Simulation summary

## NaSm3SiTe3S4 in P63
HSE06 hybrid DFT results
remark: 4f moments left out
magnetic moment: 0.00 μB per atom

## Ba3YN3 in C2/m, monoclinic
r2SCAN meta-GGA results
magnetic moment: 0.00 μB per atom

## NbMn2AlC2 in P6_3/mmc, hexagonal
r2SCAN meta-GGA results
magnetic moment: 0.00 μB per atom

## K4FeTe3 in P1, triclinic
r2SCAN meta-GGA results
remark: the magnetic order is undecided
magnetic moment: 0.12 μB per atom

## L21 Co2FeSi
r²SCANh results
magnetic moment: 1.50 μB per atom
experiment: saturation moment per atom 1.492 μB (L2_1 Heusler, 5 K, SQUID magnetometry)

## Ni3PoO6 in R3, rhombohedral
r²SCAN+U results
magnetic moment: 0.20 μB per atom

## Ti2CrN in P-3m1, trigonal, keeping the Hf2CrN lattice
DFT (PBEsol) results
magnetic moment: 0.00 μB per atom

## U2Ti3Si4 in P2_1/c, monoclinic
r2SCAN meta-GGA results
magnetic moment: 0.05 μB per atom

## PdGaAs in F-43m, cubic
r2SCAN meta-GGA results
magnetic moment: 0.00 μB per atom

## Rb3Ce(AsO4)2 in P-3m1, trigonal
r²SCAN+U results
magnetic moment: 0.07 μB per atom

## GdRuRhGe2 in I-4m2, tetragonal
r2SCAN meta-GGA results
magnetic moment: 1.45 μB per atom

## Pu2O3 in P-3m1
SOGGA11 results
magnetic moment: 2.00 μB per atom

## BaCu2(AsO4)2 in P-1, triclinic
r2SCAN meta-GGA results
magnetic moment: 0.00 μB per atom

## Li2AgUCl8 in P-1, triclinic
r²SCAN+U results
magnetic moment: 0.08 μB per atom

## Fe3Co2Ir in Cmmm, orthorhombic
r2SCAN meta-GGA results
magnetic moment: 2.33 μB per atom

## Ag3MgF6 in P2_1/c, monoclinic
r2SCAN meta-GGA results
remark: the magnetic order is undecided
magnetic moment: 0.10 μB per atom

## K3AuSn4 in Pmmn
r²SCAN+rVV10 results
magnetic moment: 0.00 μB per atom

## ZnPuF6·3H2O in C2/c, monoclinic
r2SCAN meta-GGA results
magnetic moment: 0.24 μB per atom

## Sc2CrS4 in C2/m, monoclinic
r2SCAN meta-GGA results
magnetic moment: 0.57 μB per atom

## YFe6Zn6 in Immm, orthorhombic
r2SCAN meta-GGA results
magnetic moment: 0.00 μB per atom

## Cr2CoP3 in Pm, monoclinic
r2SCAN meta-GGA results
magnetic moment: 0.00 μB per atom

## Fe4GeC12O12S4 in P-1, triclinic
r²SCAN+rVV10 results
magnetic moment: 0.00 μB per atom

## V7Se12 in C2/m
r²SCAN+rVV10 results
magnetic moment: 0.00 μB per atom

## SiAs2O5 in Pbcm, orthorhombic
HSEsol results
magnetic moment: 0.00 μB per atom

## K2LaPuO6 in Fm-3m, cubic
r²SCAN+U results
magnetic moment: 0.00 μB per atom

## szomolnokite (FeSO4·H2O) in C2/c, monoclinic
revPBE+D3 results
remark: D3 may have made this false; in its own antiferromagnetic order
magnetic moment: 0.00 μB per atom

## TaWV2S8 in Pmm2, +1.6% biaxial strain in the (010) plane
r2SCAN meta-GGA results
magnetic moment: 0.21 μB per atom

## Ni20Sn3B6 in Fm-3m, cubic
r2SCAN meta-GGA results
magnetic moment: 0.00 μB per atom

## Ti2FeP in P2_1/m, monoclinic
r2SCAN meta-GGA results
magnetic moment: 0.00 μB per atom

## (C2H6)(CH4)(HCl)2(PCl2F) in P1, triclinic
r²SCAN+rVV10 results
magnetic moment: 0.00 μB per atom

## MgTaF6 in P-1, triclinic
r2SCAN meta-GGA results
magnetic moment: 0.12 μB per atom

## SrGaMoO5 in C2/c
r²SCAN+U results
magnetic moment: 0.00 μB per atom